CaH4As2O8 (space group P-1) | the RPA on the volume (on r²SCAN's orbitals) | V0 (RPA) 10.79 Å³ per atom; vs observed: volume = 10.99 Å³/atom (diffraction)
lithium zirconium nitride (Li₂ZrN₂) (space group P3̄m1) | the RPA on the volume (on r²SCAN's orbitals) | V0 (RPA) 10.06 Å³ per atom
Be2SiO4 (space group R-3) | the RPA on the volume (on r²SCAN's orbitals) | V0 (RPA) 8.81 Å³ per atom; vs observed: volume = 8.82 Å³/atom (diffraction)
Fr₂SbH (space group Pnma) | the RPA on the volume (on r²SCAN's orbitals) | V0 (RPA) 41.18 Å³ per atom